Computed values

According to GGA-PBEsol, Am2O2BrCl in P4mm, No. 99 (ε_biax = +1% in the (100) plane) (remark: doubtful) has an average DOS within approximately ±0.2 eV of the Fermi level of 1.659 states/eV per atom and a spin polarisation in the vicinity of the Fermi level of 100 %. At the r²SCAN level, HfCrN in P4/nmm, No. 129 shows a D(EF) of 0.45 per eV per atom. According to HSE06 with spin-orbit coupling, SnCs2SbF in R3m, No. 160 has a fraction of the CBM spin texture along a single axis (HSE06) of 50 %, a conduction-band-edge spin splitting calculated with HSE06 of 0.000 meV, a HSE06 band gap including spin-orbit coupling of 1.20 eV, a HSE06 VB-edge uniaxial spin fraction of 50 %, a HSE06 spin splitting at the valence band maximum of 33 meV and a HSE06 k-linear spin-splitting coefficient at the VBM of 0.65 eV Å. At the HSE06 + spin-orbit coupling level, holes in Sr3Li4Si2N6 in C2/m, No. 12 shows a thermopower S with 1e+18 carriers/cm³ at 300 K of 579 μV/K, a thermopower S with 1e+19 carriers/cm³ at 300 K of 381 μV/K, a thermopower S with 1e+20 carriers/cm³ at 300 K of 188 μV/K and a thermopower S with 1e+21 carriers/cm³ at 300 K of 45 μV/K. According to DFT-LDA, CrNb2B6 in P6/mmm, No. 191 has a mean atomic volume of 8.4 Å³/atom. According to r2SCAN+rVV10, ScAgLa2Te5 in Cmc2_1, No. 36 has an energy above the convex hull of 29 meV per atom, a crystal binding energy relative to isolated atoms of 4.60 eV/atom, a mass per unit volume of 6.57 g cm⁻³ and a formation energy with SOC of -1.440 eV/atom. According to DFT-LDA, RhRu in Pmma, No. 51 has a mean atomic volume of 13.2 Å³/atom. According to r²SCAN, Ag2SiO3 in P2_12_12_1, No. 19 has a mean atomic volume of 13.4 Å³/atom. In experiments on it, the volume is 13.35 Å³/atom (diffraction).